{"formula": "CsMnSn3O8", "sg": "P1", "xc": "r2SCAN+U", "magnitude of the Mn quadrupole coupling constant [MHz]": 19.5, "maximum manganese nuclear quadrupole resonance (NQR) frequency [MHz]": 5.28}
{"formula": "monoclinic Mn2TeS6", "sg": "C2/m, #12", "case": "at 600 K", "xc": "r2SCAN+rVV10", "median group velocity of heat-carrying phonons along the direction of lowest thermal conductivity [km/s]": 1.7, "median lifetime of the phonons responsible for heat conduction along the hardest heat-flow direction [ps]": 21}
{"formula": "La10CoPdBi10", "sg": "P-4", "case": "double counting: fixed, bands: r2scan, kelvin: 600", "xc": "r2SCAN+DMFT at 600 K with a fixed double counting", "magnetic-ion share of the DMFT DOS at the gap edge where that share is smaller (0 if gapless or if a wide band sets the gap) [%]": 0.00}
{"formula": "tetragonal CoB", "sg": "I41/amd, #141", "xc": "DFT-r2SCAN", "Curie–Weiss temperature [K]": 65}
{"formula": "V4CrAl", "sg": "C2/m", "xc": "DFT-r2SCAN", "remark": "metallic, and in good metals electrons carry most of the heat", "K/μ": 1.54, "longitudinal wave velocity [km/s]": 6.22, "transverse speed of sound [km/s]": 3.67, "average sound speed v_avg [km/s]": 4.07, "TD [K]": 507, "theoretical minimum κL [W/(m K)]": 1.3}
{"formula": "monoclinic La2AgSi", "sg": "P21/m, #11", "xc": "DFT-r2SCAN", "remark": "metallic, and in good metals electrons carry most of the heat", "K/μ": 2.41, "longitudinal wave velocity [km/s]": 3.76, "transverse speed of sound [km/s]": 1.94, "average sound speed v_avg [km/s]": 2.18, "TD [K]": 214, "theoretical minimum κL [W/(m K)]": 0.46}
{"formula": "orthorhombic BaTi2O5", "sg": "Pnma, #62", "case": "point defect Ta_Ti, site 4c at 0.27 0.25 0.9", "xc": "r2SCAN with HSE06 band edges", "remark": "further charges may be stable", "PL FWHM (300 K, hole capture, initial charge 0) [eV]": 0.55}
{"formula": "monoclinic AgSnSbSe3", "sg": "P21/m, #11", "case": "119Sn nuclear gamma resonance (NGR) spectrum", "xc": "r2SCAN+rVV10", "Sn IS vs. CaSnO3 or SnO2 [mm/s]": 3.65, "Sn quadrupole splitting [mm/s]": -0.67, "tin electric field gradient (Vzz) [×10²¹ V/m²]": 8.06, "η of the EFG at Sn": 0.03}
{"formula": "monoclinic Ca2Zr3O8", "sg": "C2/m, #12", "case": "point defect O_i", "xc": "r2SCAN with HSE06 band edges", "ZPL position for hole capture by a center of charge -1 [eV]": 2.82, "lattice relaxation energy for hole capture by the -1 charge state [eV]": 2.13, "mean energy of the phonons coupled to hole capture by a centre of charge -1 [meV]": 31, "HR factor S, lower limit (h⁺ capture, charge state -1)": 68.8, "classical activation energy for non-radiative capture of a hole by the defect with charge -1 [eV]": 0.05}
{"formula": "rhombohedral Y4C2F(0001) surface", "sg": "R-3m, #166", "xc": "DFT-r2SCAN", "surface energy σ [J m-2]": 0.39}
{"formula": "orthorhombic Ti2Sn3O10", "sg": "Cmm2, #35", "xc": "HSE06, with a core hole and no reference", "average O 1s binding energy (HSE06, core hole) [eV]": 526.90}
{"formula": "monoclinic Cs3CaF7", "sg": "Cm, #8", "xc": "DFT-r2SCAN", "net spin moment [μ_B/atom]": 0.00}
{"formula": "monoclinic Mo2As3", "sg": "C2/m, #12", "case": "+1.6% biaxial strain in the (001) plane", "xc": "DFT-PBEsol", "V/N [Å³ per atom]": 17.3}
{"formula": "orthorhombic LaAuAl", "sg": "Imm2, #44", "xc": "DFT-r2SCAN", "aluminum electric field gradient (Vzz) [×10²¹ V/m²]": 1.13, "η of the EFG at Al": 0.11, "magnitude of the Al quadrupole coupling constant [MHz]": 4.00, "maximum aluminum nuclear quadrupole resonance (NQR) frequency [MHz]": 1.20}
{"formula": "rhombohedral CuInSn", "sg": "R-3m, #166", "xc": "DFT-PBEsol", "room-temperature resistivity [uOhm cm]": 8.1}
{"formula": "Ta4AlC3(0001)/Bi2Al4O9(100) interface", "xc": "r2SCAN+rVV10 with HSE06 band edges", "remark": "this method failed a lab check: a barrier's change between two metals on one substrate", "electron Schottky barrier [eV]": 2.25, "hole Schottky barrier [eV]": 1.61}
{"formula": "orthorhombic ZnAs2", "sg": "Pna21, #33", "xc": "HSEsol+SOC", "calculated energy band gap [eV]": 1.62, "expt.": "ZnAs2 (monoclinic, P21/c): band gap 1.05 eV (exciton optical spectroscopy)"}
{"formula": "orthorhombic AcVO3", "sg": "Imma, #74", "xc": "DFT-HSE06", "calculated energy band gap [eV]": 2.65}
{"formula": "NiAs-type MgTe", "sg": "P63/mmc", "xc": "GW (G0W0 from r2SCAN)", "calculated energy band gap [eV]": 2.08, "expt.": "MgTe (F-43m): band gap 3.5 eV (quoted in the Experimental column of Table 1)"}
{"formula": "monoclinic Hf2Zr2Pd", "sg": "C2/m, #12", "xc": "DFT-r2SCAN", "ε2 at 0.5 eV excluding the intraband (Drude) term": 106, "ε2 at 0.75 eV excluding the intraband (Drude) term": 60, "ε2 at 1 eV excluding the intraband (Drude) term": 45, "ε2 at 1.25 eV excluding the intraband (Drude) term": 34, "ε2 at 1.5 eV excluding the intraband (Drude) term": 30, "ε2 at 2 eV excluding the intraband (Drude) term": 19}
{"formula": "BaRh2As", "sg": "R-3m", "case": "on the lattice of BaRh2Sb", "xc": "DFT-HSE06", "lowest ω_opt(Γ) (< 0 if imaginary) [cm-1]": 40.23}
{"formula": "cubic IrAsTe", "sg": "P213, #198", "case": "at 600 K", "xc": "DFT-r2SCAN", "100 × F_cubic/F_harmonic at classical thermal displacements": 15, "100 × τ_4ph⁻¹/τ_total⁻¹ for heat-carrying modes": 4, "Wigner coherence term as a percentage of total κL": 1}
{"formula": "monoclinic VAu(010) surface", "sg": "P21/m, #11", "case": "5.5 Å film", "xc": "PBEsol+D3(BJ)-ATM", "E_vac − EF [eV]": 4.41}
{"formula": "triclinic LaCuW2O8", "sg": "P-1, #2", "case": "n-type conduction", "xc": "HSE06+SOC", "Seebeck coefficient α for a doping density of 1e+18/cm³ at 300 K [μV K⁻¹]": -701, "Seebeck coefficient α for a doping density of 1e+19/cm³ at 300 K [μV K⁻¹]": -503, "Seebeck coefficient α for a doping density of 1e+20/cm³ at 300 K [μV K⁻¹]": -305, "Seebeck coefficient α for a doping density of 1e+21/cm³ at 300 K [μV K⁻¹]": -110}
{"formula": "rhombohedral AgCSO3F3", "sg": "R-3, #148", "xc": "r2SCAN+rVV10", "distance to the convex hull [meV atom⁻¹]": 127, "atomization energy per atom [eV atom⁻¹]": 4.15, "ρ [g/cm3]": 3.43}
{"formula": "InGaN2", "sg": "Pmc21", "case": "N on Ga's site, in equilibrium with the phases into which the crystal would decompose", "xc": "r2SCAN with HSE06 band edges", "E_f(q = +1, EF = E_VBM) [eV]": 5.10, "E_f(q = 0, EF = E_VBM) [eV]": 6.28}
{"formula": "rhombohedral SrCaTe2(10-14) surface", "sg": "R-3m, #166", "case": "SrCaTe2-terminated, with SrCaTe2 beneath, from the bulk band edges", "xc": "DFT-HSE06", "VBM depth below vacuum [eV]": 4.92}
{"formula": "monoclinic Cu2CdSiTeS3", "sg": "Cm, #8", "xc": "DFT-r2SCAN", "Fröhlich coupling constant α for electrons": 0.362, "polaronic binding energy of a conduction electron [meV]": 10, "e⁻ polaron eff. mass [mₑ]": 0.21, "Fröhlich polaron coupling constant for holes": 0.801, "hole-polaron binding energy Eb [meV]": 23, "polaron-renormalized hole effective mass [mₑ]": 0.98}
{"formula": "orthorhombic Cs2Li14Pb3O14", "sg": "Immm, #71", "case": "n-type conduction", "xc": "r2SCAN+SOC", "Seebeck coefficient α for a doping density of 1e+18/cm³ at 900 K [μV K⁻¹]": -579, "Seebeck coefficient α for a doping density of 1e+19/cm³ at 900 K [μV K⁻¹]": -382, "Seebeck coefficient α for a doping density of 1e+20/cm³ at 900 K [μV K⁻¹]": -195, "Seebeck coefficient α for a doping density of 1e+21/cm³ at 900 K [μV K⁻¹]": -56}
{"formula": "triclinic C6H26As2Mn3N8S6", "sg": "P-1, #2", "xc": "r2SCAN+rVV10", "number of 3d electrons per manganese atom in filled states": 5.3, "occupied Mn 3d band center relative to the valence band maximum [eV]": -2.69, "number of 2p electrons per carbon atom in filled states": 2.7, "occupied C 2p band center relative to the valence band maximum [eV]": -7.10, "number of 4s electrons per arsenic atom in filled states": 1.7, "occupied As 4s band center relative to the valence band maximum [eV]": -11.48}
{"formula": "tetragonal Ga4NP2As", "sg": "P-4m2, #115", "xc": "DFT-PBEsol", "lowest ω_opt(Γ) (< 0 if imaginary) [cm-1]": 68.26, "average lattice thermal conductivity at 300 K [W/(m K)]": 17.74, "lattice thermal conductivity perpendicular to the c axis at 300 K [W/(m K)]": 19.30, "directionally averaged lattice thermal conductivity at 300 K without isotope scattering [W/(m K)]": 18.05}
{"formula": "Ba2CaSe3", "sg": "P-3m1", "case": "at 300 K", "xc": "r2SCAN+rVV10", "median mean free path of heat-carrying phonons [nm]": 23, "median heat-carrier speed [km/s]": 1.8, "median τ of heat-carrying phonons [ps]": 13}